r2SCANh gives Fe$_{3}$Ca$_{2}$O$_{7}$ [P$\bar{1}$] a r2SCANh band gap of 1.49 eV and a r²SCANh direct–fundamental gap difference of 0.15 eV.
r2SCANh predicts that Ca2MnWO6 [R3] has a r2SCANh band gap of 2.85 eV and a r²SCANh direct–fundamental gap difference of 0.05 eV.
r2SCANh predicts that CrS [P42/mmc] has a r2SCANh band gap of 2.43 eV and a r²SCANh direct–fundamental gap difference of 0.11 eV.
r2SCANh predicts that Ni$_{2}$NaKO$_{4}$ [C2/m] has a r2SCANh band gap of 1.70 eV and a r²SCANh direct–fundamental gap difference of 0.25 eV.
r2SCANh predicts that MnLi$_{2}$Cl$_{4}$ [Cmmm] has a r2SCANh band gap of 4.49 eV and a r²SCANh direct–fundamental gap difference of 0.00 eV.
r2SCANh predicts that CrSBr [Pmmn] has a r2SCANh band gap of 1.73 eV and a r²SCANh direct–fundamental gap difference of 0.00 eV. In the lab, it shows a band gap of 1.54 eV (FeOCl-type layered, scanning tunnelling spectroscopy).
r2SCANh gives scheelite-type CrYO$_{4}$ a r2SCANh band gap of 1.45 eV and a r²SCANh direct–fundamental gap difference of 0.37 eV.
r2SCANh gives VMnLa$_{2}$O$_{6}$ [P2$_{1}$/c] a r2SCANh band gap of 1.30 eV and a r²SCANh direct–fundamental gap difference of 0.00 eV.